Simulation summary

InGa2AlO6 in C2/c by DFT-PBEsol -> lowest zone-center optical phonon frequency (negative if imaginary) 77.79 1/cm
SnZrCl6 in R-3, +1.6% uniaxial strain along [0001] by DFT-r2SCAN -> lowest zone-center optical phonon frequency (negative if imaginary) 28.09 1/cm
CoGe4 in P3121 by DFT-PBEsol -> lowest zone-center optical phonon frequency (negative if imaginary) 84.29 1/cm
Au4SnSb in P4mm by DFT-PBEsol -> lowest zone-center optical phonon frequency (negative if imaginary) 34.39 1/cm
NaIn2I3 in Immm, -4.5% biaxial strain in the (010) plane by DFT-r2SCAN -> lowest zone-center optical phonon frequency (negative if imaginary) -25.10 1/cm, ε∞ (isotropic average) 6.000, directionally averaged long-wavelength refractive index 2.450
MnCo2Sn in Fm-3m, -3% uniaxial strain along [110] by DFT-PBEsol -> lowest zone-center optical phonon frequency (negative if imaginary) 201.0 1/cm
antiperovskite Ca3SnO, +1.5% biaxial strain in the (110) plane by DFT-r2SCAN -> lowest zone-center optical phonon frequency (negative if imaginary) 91.35 1/cm
YAlO3 in Pnma, at 9 GPa by DFT-PBEsol -> lowest zone-center optical phonon frequency (negative if imaginary) 137.1 1/cm, ε∞ (isotropic average) 4.160, directionally averaged long-wavelength refractive index 2.040; vs lab value: YAlO3 (Pnma) at ambient pressure: refractive index = 1.95; YAlO3 (orthorhombic distorted perovskite (Pbnm), Pnma) at ambient pressure: electronic permittivity = 3.7 (single crystal, along c, 300 K, spectroscopic ellipsometry)